Crystal & Space group & observed & Functional & Isotropic shear modulus [GPa] & Isotropic Young's modulus [GPa] & Isotropic Poisson's ratio & Elastic constant C11 [GPa] & Elastic constant C12 [GPa] & Elastic constant C13 [GPa] \\
\hline
perovskite KMgF3 & Pm-3m & shear modulus = 48.75 GPa (perovskite, single crystal, 293 K, Hill average of single-crystal constants, ultrasonic pulse), Poisson's ratio = 0.234 (perovskite, single crystal, 298 K, Hill average of single-crystal constants, ultrasonic pulse), C11 = 138.5 GPa (298 K, ultrasonic pulse superposition), C12 = 43.6 GPa & SCAN & 54.9 & 135 & 0.230 & 163 & 43.6 & 43.6 \\
Nb2CAs MAX phase & - & - & RPBE & 117 & 292 & 0.252 & 318 & 106 & 150 \\
platinum (Pt) & - & shear modulus = 61.2 GPa (fcc), Young's modulus = 170 GPa (fcc, 293 K), Poisson's ratio = 0.377 (cast), C11 = 346.7 GPa (cubic, single crystal), C12 = 251 GPa (fcc) & revTPSS & 64.9 & 181 & 0.396 & 357 & 258 & 258 \\
Cs2AgBiCl6 double perovskite & Fm-3m & C11 = 42.8 GPa (single crystal, 293 K, Brillouin light scattering), C12 = 21.2 GPa (single crystal, 293 K, Brillouin light scattering) & optB86b-vdW & 10.8 & 28.9 & 0.338 & 49.9 & 19.7 & 19.7 \\